Formula; Symmetry; Case; Theory; Remark; Result; measured
cubic In2Ti6CO; #225; -; r2SCAN; -; "electric field gradient Vzz at Ti -7.70 ×10²¹ V/m²; Ti quadrupolar asymmetry parameter ηQ 0.00; magnitude of CQ(Ti) 46.0 MHz; highest nuclear quadrupole resonance frequency of titanium 9.85 MHz; electric field gradient Vzz at In -0.48 ×10²¹ V/m²; In quadrupolar asymmetry parameter ηQ 0.22"; -
Ba2PtH6; Cmce; at 300 K; r2SCAN; -; "lattice thermal conductivity 2.7 W m⁻¹ K⁻¹; κ_lat without phonon-isotope scattering 2.7 W m⁻¹ K⁻¹; lattice thermal conductivity at a crystallite size of 100 nm 2.1 W m⁻¹ K⁻¹; phonon thermal diffusivity 1.7 mm²/s; heat capacity at constant volume (Cv) 1.54 MJ/(m³ K)"; -
GdV0.5Ga0.5O3; #62; random-alloy phase; r²SCAN+U; -; E_f -3.13 eV per atom; -
hexagonal Be2Co3U; #191; -; r2SCAN; -; magnetic moment per atom 0.01 μB/atom; -
P-6m2 MoP(10-10) on F-43m ZnS(110); -; -; r²SCAN+rVV10; this method failed a lab check: work of separation; work of separation 0.555 J/m^2; -
orthorhombic Fe2HPO3F2; #62; -; r²SCAN+U and HSE06; -; highest polar longitudinal optical phonon frequency 2567 cm⁻¹; -
monoclinic NiIr2La2; #12; neutral iridium vacancy (VIr), 30-atom supercell, elemental reference states; optB88-vdW; doubtful: it includes the strain energy of another functional's geometry; ΔEf 2.06 eV; -
monoclinic Ir2Nb; #12; at the lattice parameters of CrIr2; BEEF-vdW; -; computed electronic band gap 0.00 eV; -
Pt3Bi2Se2; I213; -; r²SCAN+rVV10; -; volume 22.4 Å3/atom; -
cubic NaI(110)/tetragonal CuInS2(110) stack; -; -; r²SCAN+rVV10 with HSE06 band edges; -; "ΔEv (NaI relative to CuInS2) -1.36 eV; ΔEc (NaI relative to CuInS2) 1.92 eV"; -
trigonal AlGa3TeSe3; #156; -; r²SCAN+D3(BJ); -; me* 0.19 mₑ; -
orthorhombic CsCmMo2O8; #49; -; r2SCAN; -; "magnitude of CQ(Mo) 3.97 MHz; highest nuclear quadrupole resonance frequency of molybdenum 1.17 MHz"; -
olivine MnLiPO4; -; -; r²SCAN+U; -; "modulus of rigidity 46.2 GPa; Young modulus 119 GPa; negative ratio of transverse to axial strain 0.28; theoretical density 3.46 g/cc; bulk modulus B 91.3 GPa; Ranganathan–Ostoja-Starzewski anisotropy index 0.17"; density = 3.34 g/cm³ (lithiophilite)
Ni5In3; Cmmm; +1.6% biaxial strain in the (010) plane; HSEsol; -; computed electronic band gap 0.00 eV; -
monoclinic VSr2N3; #15; nickel substituting for vanadium (Ni_V); r²SCAN with HSE06 band edges; further charges may be stable; "no. of unpaired e⁻ (charge +2) 1; no. of unpaired e⁻ (charge +1) 0.00; no. of unpaired e⁻ (charge -2) 3"; -
monoclinic CdAg2GeTe2Se2; #5; (001)-oriented surface, top layer half a plane of Cd, then Te; r²SCAN+rVV10; -; isotropic part of the surface stress tensor (positive for tension) 0.2 N/m; -
pyrochlore Mn2Y2O7; -; -; r²SCAN+U; -; magnetic moment per atom 0.55 μB/atom; saturation moment per atom = 0.4818 μB (powder, 5 K, magnetization versus field)
orthorhombic ZnRhZr2; #38; -; r2SCAN; -; "electric field gradient Vzz at Rh 5.74 ×10²¹ V/m²; Rh quadrupolar asymmetry parameter ηQ 0.79; electric field gradient Vzz at Zn 4.37 ×10²¹ V/m²; Zn quadrupolar asymmetry parameter ηQ 0.36; magnitude of CQ(Zn) 12.9 MHz; highest nuclear quadrupole resonance frequency of zinc 3.77 MHz"; -
orthorhombic PaAgS3; #26; -; r2SCAN; -; "minimum Ag–S interatomic distance 2.52 Å; minimum Pa–S interatomic distance 2.58 Å"; -
AgTeS2; Pmn21; at 1 GPa; r²SCAN+D3(BJ)-ATM; -; DOS near EF (about ±0.2 eV) 0.202 states/eV per atom; -
τ-Co23B6; -; -; r2SCAN; -; "vibrational free energy F_vib at T = 50 K 51 meV/atom; vibrational free energy F_vib at T = 100 K 49 meV/atom; vibrational free energy F_vib at T = 200 K 38 meV/atom; vibrational free energy F_vib at T = 298 K 18 meV/atom; vibrational free energy F_vib at T = 600 K -82 meV/atom; vibrational free energy F_vib at T = 1000 K -273 meV/atom"; -
trigonal In2ZnLa3; #164; -; r2SCAN; -; volume 29.9 Å3/atom; -
triclinic WVTi; #2; -; r2SCAN; -; D(EF) 1.10 per eV per atom; -
monoclinic In4MnZnS8; #8; -; r²SCAN+rVV10 and PBEsol+U; -; "ν of the strongest IR band 217 cm⁻¹; intensity of the strongest IR band 577 km/mol; total intensity of the IR-active modes 4283 km/mol; highest polar longitudinal optical phonon frequency 392 cm⁻¹"; -